{"compound": "GeBrF", "space_group": "P21/c", "method": "HSE06 hybrid DFT", "computed minimum direct band gap [eV]": 4.19}
{"compound": "Sn2GeBr6", "space_group": "R-3m", "method": "HSE06 hybrid DFT", "computed minimum direct band gap [eV]": 2.47}
{"compound": "CrF2", "space_group": "P21/c", "experiment": "density 3.79 g/cm³ (monoclinic)", "method": "r2SCANh", "computed minimum direct band gap [eV]": 3.20, "density [g/cm^3]": 3.84}
{"compound": "Mn2MgCs2Te4", "space_group": "P42/nnm", "method": "r2SCAN meta-GGA", "computed minimum direct band gap [eV]": 2.22}
{"compound": "trigonal Bi2Mg3", "method": "HSE06 hybrid DFT", "computed minimum direct band gap [eV]": 0.37}
{"compound": "ferroelectric CsH2PO4", "method": "r2SCAN+rVV10", "computed minimum direct band gap [eV]": 6.13}
{"compound": "NbBaO2N", "space_group": "Pmc21", "method": "GGA-PBE", "computed minimum direct band gap [eV]": 1.87}
{"compound": "CaB2O2F4", "space_group": "Fdd2", "method": "GGA-PBE", "computed minimum direct band gap [eV]": 6.68}
{"compound": "BeCO3", "space_group": "C2221", "method": "r2SCAN0", "computed minimum direct band gap [eV]": 8.81, "density [g/cm^3]": 2.44}
{"compound": "AcBO3", "space_group": "R3m", "method": "HSE06 hybrid DFT", "computed minimum direct band gap [eV]": 6.16}
{"compound": "CdBe4MgAs4", "space_group": "R3m", "method": "HSE06 hybrid DFT", "computed minimum direct band gap [eV]": 1.42, "density [g/cm^3]": 4.59}
{"compound": "CaAl2ThO6", "space_group": "Imm2", "method": "HSE06 hybrid DFT", "computed minimum direct band gap [eV]": 6.32, "density [g/cm^3]": 6.74}
{"compound": "Pa3BiY2O12", "space_group": "Cmmm", "method": "HSE06 hybrid DFT", "computed minimum direct band gap [eV]": 3.31}
{"compound": "Ga3Cs", "space_group": "I-4m2", "method": "HSE06 hybrid DFT", "computed minimum direct band gap [eV]": 0.72}
{"compound": "PtK2I6", "space_group": "P4/mnc", "experiment": "band gap 1.36 eV (powder)", "method": "HSE06 hybrid DFT", "computed minimum direct band gap [eV]": 1.49}
{"compound": "AcOI", "space_group": "P4/nmm", "method": "GGA-PBE", "computed minimum direct band gap [eV]": 4.01}